{"formula": "delafossite CuAlO2", "sg": "R-3m", "xc": "DFT (LDA)", "orientationally averaged electronic relative permittivity ε_r,∞": 5.580, "directionally averaged long-wavelength refractive index": 2.362, "extraordinary minus ordinary refractive index": -0.329, "measured": "electronic permittivity = 5.1 (single crystal, in the basal plane, fit to refractive-index dispersion from interference fringes)"}
{"formula": "Cs5SiBiAs2(10-2)", "sg": "#11", "xc": "DFT (r2SCAN)", "γ_surf [J m⁻²]": 0.18}
{"formula": "Ba2SrTeO6", "sg": "R-3", "case": "holes", "xc": "r²SCAN+SOC", "S (600 K, doping 1e+18 cm⁻³) [μV/K]": 848, "S (600 K, doping 1e+19 cm⁻³) [μV/K]": 650, "S (600 K, doping 1e+20 cm⁻³) [μV/K]": 452, "S (600 K, doping 1e+21 cm⁻³) [μV/K]": 254}
{"formula": "Ca8In2Bi", "sg": "C2/m", "xc": "DFT (r2SCAN)", "plasma energy [eV]": 1.97, "rms Fermi velocity ⟨v_F²⟩^(1/2) [×10⁵ m/s]": 3.07, "ρλ [×10⁻¹⁶ Ω m²]": 41.4, "lowest plasma frequency ω_p [eV]": 1.80, "maximum Drude plasma frequency [eV]": 2.18, "ρλ along the most favorable axis [×10⁻¹⁶ Ω m²]": 35.8}
{"formula": "ScAsS4", "sg": "P-1", "xc": "r²SCAN+D3(BJ)", "enthalpy of formation [eV atom⁻¹]": -0.98}
{"formula": "cubic BaSnO3", "xc": "DFT (r2SCAN)", "one-dimensional rms displacement of Ba atoms at 298 K [Å]": 0.073, "one-dimensional rms displacement of Sn atoms at 298 K [Å]": 0.050, "one-dimensional rms displacement of O atoms at 298 K [Å]": 0.090}
{"formula": "NaLa(CO3)2", "sg": "Pmc21", "xc": "DFT (r2SCAN)", "Pugh's ductility index (B/G)": 2.28, "v_l [km/s]": 5.56, "transverse wave speed c_T [km/s]": 2.93, "mean sound velocity v_m [km/s]": 3.27, "T_Debye [K]": 426, "minimum lattice thermal conductivity [W m⁻¹ K⁻¹]": 1.2}
{"formula": "InGaZnO4", "sg": "#10", "case": "N_O–Sn_In complex, ordered arrangement of the alloy atoms", "xc": "hybrid DFT (HSE06)", "remark": "N_O–Sn_In(+5) may not be converged; N_O(+4) may not be converged", "E_b (positive = bound) for N_O⁺⁴ + Sn_In⁺¹ → (N_O–Sn_In)⁺⁵ [eV]": -1.28}
{"formula": "Zr2RuAl3", "sg": "#166", "xc": "DFT (r2SCAN)", "imaginary part of the interband dielectric function at 0.5 eV": 80, "imaginary part of the interband dielectric function at 0.75 eV": 55, "imaginary part of the interband dielectric function at 1 eV": 44, "imaginary part of the interband dielectric function at 1.25 eV": 34, "imaginary part of the interband dielectric function at 1.5 eV": 26, "imaginary part of the interband dielectric function at 2 eV": 19}
{"formula": "Ca4HfTa3N8", "sg": "R-3m", "xc": "DFT (r2SCAN)", "absolute value of eQV_zz/h at the tantalum nucleus [MHz]": 315, "Ta NQR frequency ν_NQR (highest line) [MHz]": 67.4}
{"formula": "Cs2LaLuS4", "sg": "#164", "xc": "r²SCAN+rVV10", "E_above_hull [meV/atom]": 28, "cohesive energy [eV atom⁻¹]": 4.97, "ρ_calc [g/cc]": 4.94}
{"formula": "Ti6MnGe", "sg": "#187", "xc": "DFT (r2SCAN)", "site magnetic moment (max.) [Bohr magnetons]": 3.59, "spontaneous magnetization [T]": 0.00, "absolute value of the spin polarization at E_F [%]": 0.00, "ferromagnetic stabilization energy relative to the lowest competing magnetic order [meV per magnetic atom]": -140}
{"formula": "B14As3P11", "sg": "C2", "xc": "r²SCAN+rVV10", "enthalpy of formation [eV atom⁻¹]": -0.41}
{"formula": "Pb2In(PO4)(P2O7)", "sg": "#14", "xc": "DFT (r2SCAN)", "modulus of elasticity in shear [GPa]": 32.5, "Young modulus [GPa]": 82.2, "negative ratio of transverse to axial strain": 0.26, "ρ_calc [g/cc]": 5.71, "hydrostatic bulk modulus [GPa]": 54.7, "universal elastic anisotropy index": 0.50}
{"formula": "Ag2GeTe2S", "sg": "#36", "case": "Te_S", "xc": "r²SCAN+rVV10 with HSE06 band edges", "remark": "Its formation energy is below zero at every Fermi level, so either the crystal takes up this defect in bulk, or a competing phase that would limit it isn't listed", "(0/−1) thermodynamic transition level above the valence band edge [eV]": 0.63, "(0/−1) thermodynamic transition level below the conduction band edge [eV]": 0.05}
{"formula": "Y2Ga3Al3", "sg": "#166", "xc": "DFT (r2SCAN)", "ρλ figure of merit along the worst transport axis [×10⁻¹⁶ Ω m²]": 27.6}
{"formula": "Mg3(SO4)2(SeO4)", "sg": "#62", "xc": "a hybrid's calculation of manganese's light (HSE06 ΔSCF on r²SCAN+U's structure, scaled to measurement)", "emission energy E_em of Mn²⁺ [eV]": 1.77}
{"formula": "La6Ag3Zn", "sg": "#11", "xc": "DFT (r2SCAN)", "electric field gradient V_zz at Zn [×10²¹ V/m²]": 3.53, "quadrupole asymmetry parameter for zinc": 0.37, "absolute value of eQV_zz/h at the zinc nucleus [MHz]": 10.4, "Zn NQR frequency ν_NQR (highest line) [MHz]": 3.05}
{"formula": "Na2LiAg3C6", "sg": "#155", "case": "uniaxial strain ε = +0.75% along [11-20]", "xc": "DFT (r2SCAN)", "wavenumber of the lowest-lying optical phonon at the Brillouin zone centre (negative if imaginary) [cm⁻¹]": 36.17, "orientationally averaged electronic relative permittivity ε_r,∞": 3.571, "directionally averaged long-wavelength refractive index": 1.890}
{"formula": "CaBeF4", "sg": "#88", "xc": "PET-OMat-S (machine-learned potential)", "average volume per atom [Å^3/atom]": 11.3}
{"formula": "Ti6Ga2O", "sg": "#164", "xc": "DFT (r2SCAN)", "average volume per atom [Å^3/atom]": 14.7}
{"formula": "ZnPbF6", "sg": "#148", "case": "Au_Zn, substituted fraction x = 1/4", "xc": "rMS-RPBEl", "net magnetic moment of the simulation cell (spin only) [Bohr magnetons]": 1, "largest single-site spin moment (m_max) [Bohr magnetons]": 0.663}
{"formula": "Rh2AgGe", "sg": "#123", "xc": "MS-B86bl", "remark": "doubtful: it includes the strain energy of another functional's geometry", "enthalpy of formation [eV atom⁻¹]": -0.11}
{"formula": "ZnHfO3", "sg": "#148", "case": "at the lattice parameters of ZnTiO3", "xc": "HSE06+BSE", "lowest direct exciton binding energy [eV]": 0.530, "index of refraction n at a wavelength of 589 nm accounting for electron-hole attraction": 2.212}